DFT results

DFT-r2SCAN run on Rh3Sn [I4/mmm] finished: phonon resistivity ρph perpendicular to c at T = 300 K = 49.55 micro-ohm cm, 300 K lattice-scattering resistivity along c = 67.02 micro-ohm cm, λ = 0.821, electron mean free path (EMFP) at 300 K = 2.526 nm
r2SCAN+rVV10 run on R-3 CaSnO3(01-12) on F-43m GaP(110) finished: W_sep = 1.25 J/m2, minimum distance across the interface d_min = 1.91 Å, interface dipole (ID) = -1.85 eV
DFT-r2SCAN run on NiAlGe [F-43m, No. 216], under an applied pressure of 4 GPa (remark: without LO-TO splitting) finished: top zone-centre optical mode = 310 1/cm
r2SCAN+rVV10 run on Cu2As [P4/nmm, No. 129] finished: atomic volume = 13.8 Å3/atom [experimental value: volume = 14.21 Å³/atom (diffraction)]
DFT-r2SCAN run on Ag7Zn5Sn [Imm2, No. 44] finished: mean Bader atomic volume of silver = 18.2 Å^3, mean Bader atomic volume of zinc = 13.6 Å^3, mean Bader atomic volume of tin = 24.6 Å^3
r2SCAN+DMFT at 600 K with a fixed double counting, paramagnetic run on Cr9Te [P4/mmm], double counting: fixed, bands: r2scan, kelvin: 600 finished: DMFT bandgap Eg in the PM phase = 0.0 eV, maximum single-axis long-lived local moment of the paramagnetic phase from DMFT = 2.23 μB, maximum instantaneous local moment along a single axis (DMFT) = 3.02 μB
r2SCAN with HSE06 band edges run on 4H-SiC [P6_3mc, No. 186], H-for-C substitution, Wyckoff position 2a at (0, 0, 0.19), chemical potentials most favourable to the defect (remark: further charges may be stable) finished: defect formation energy of the -3 charge state for EF at the valence band edge = 14.91 eV
DFT-r2SCAN run on FeCoMn2 [Pmmm, No. 47], keeping the FeCoPt2 lattice finished: DOS near EF (about ±0.2 eV) = 0.709 states/eV per atom, average electron speed at the Fermi level = 3.951 10⁵ m/s, spin polarisation in the vicinity of the Fermi level = -58.36 %, largest on-site spin moment = 3.670 μB